DFT results

1. Ir$_2$CuO$_6$ (100) surface (space group #136), outermost layer 3 O, subsurface CuIr$_2$: r²SCAN direction-averaged surface stress (tensile positive) 1.8 N/m
2. lanthanum scandium oxide (space group #194): r²SCAN single-crystal elastic constant C11 220 GPa, single-crystal elastic constant C12 117 GPa, single-crystal elastic constant C13 110 GPa, single-crystal elastic constant C33 216 GPa, single-crystal elastic constant C44 82.2 GPa
3. RbCaICl2 (space group P4/mmm): r2SCAN+rVV10 distance to the convex hull 61 meV per atom, atomisation energy per atom 3.75 eV per atom, ρ 3.06 g/cm3, formation energy with SOC -2.316 eV per atom
4. RuPd$_2$O$_6$ (space group #136): r²SCAN electric field gradient V$_{zz}$ at Ru 9.93 ×10²¹ V/m², EFG asymmetry parameter η at the Ru site 0.88, Ru quadrupolar coupling magnitude 110 MHz, highest pure quadrupole resonance frequency of ruthenium 29.8 MHz
5. 2H-cadmium diiodide: r2SCAN+rVV10 volume per atom 36.2 Å³ per atom [experimental value: CdI2 (P3m1): volume 35.48 Å³/atom (diffraction)]
6. kieserite (MgSO$_4$·H$_2$O), lithium substituting for magnesium (Li$_{Mg}$): r2SCAN with HSE06 band edges (remark: further charges may be stable) number of singly occupied orbitals in the 0 charge state 1, number of singly occupied orbitals in the -1 charge state 0.00
7. GaZnBaF$_7$ (space group #14): r²SCAN average Ba Bader charge 1.77 e, average Zn Bader charge 1.53 e, average Ga Bader charge 2.19 e, average F Bader charge -0.78 e
8. PuCe$_2$Sr$_3$N$_6$ (space group #12): r²SCAN Pu-projected spin moment magnitude from a calculation with spin-orbit coupling 3.44 μ_B, net μ$_{spin}$ (SOC) 3.83 μB per formula unit